Computed values

crystal & symmetry & case & method & mean atomic volume [Å³/atom] & expt. \\
\hline
Mn2NbHf & No. 123 & - & SevenNet-0 (machine-learned potential) & 15 & - \\
A15 GaMo3 & - & - & r2SCAN0 & 15 & volume 15.06 Å³/atom (65 K, diffraction) \\
ZrGa4O8 & No. 166 & - & r²SCAN & 11 & - \\
Ni7Ag & Fm-3m & - & optB88-vdW & 12 & - \\
ordered Hg0.8Zn0.2Se0.4Te0.6 & No. 160 & ε_biax = -1% in the (11-20) plane & PET-OMat-S+D3(BJ) (machine-learned potential) & 31 & - \\
AuNb3 & No. 223 & - & PBE+D3 & 17 & volume 17.66 Å³/atom (diffraction) \\
SrMn2P2 & Fmmm & - & MACE-MPA-0 (machine-learned potential) & 17 & - \\
InZn2AgPo4 & No. 121 & - & r²SCAN & 34 & - \\
Pr3Sr2As4Br & No. 194 & - & r2SCAN+rVV10 & 30 & - \\
barium orthotitanate & No. 62 & - & r²SCAN & 15 & Ba2TiO4 (P21/c): volume 17.61 Å³/atom (diffraction) \\
Cs4P2Se6·4H2O & No. 58 & - & r²SCAN & 21 & - \\
cubic indium arsenide & No. 216 & - & HSE06+D3 & 27 & volume 27.79 Å³/atom (diffraction) \\
Be11YbSe12 & No. 157 & - & HSE & 24 & - \\
Fe3As & No. 223 & - & GGA-PBEsol & 12 & - \\
TaRh2 & Cmmm & -1.6% biaxial strain in the (001) plane & HSE & 14 & - \\
C16H13BrO4 & No. 2 & - & r2SCAN+rVV10 & 10 & - \\
Ga2InBa6 & No. 71 & - & r²SCAN & 45 & - \\
IrAuBr4 & No. 15 & - & r2SCAN+rVV10 & 31 & - \\
TlBaI3 & R-3 & - & r2SCAN+rVV10 & 50 & - \\
AuAg5 & No. 47 & - & PET-OMat-S (machine-learned potential) & 18 & - \\
ordered Cd0.25Zn0.25Hg0.5S0.25Te0.75 & No. 38 & ε_biax = -0.8% in the (001) plane & Stillinger-Weber (force field) & 30 & - \\
CoZrC & No. 189 & - & r²SCAN & 11 & - \\
Sr2Pd3SnGe4 & P-4m2 & - & r²SCAN & 21 & - \\
SnRh2Ca & No. 225 & - & r²SCAN & 17 & - \\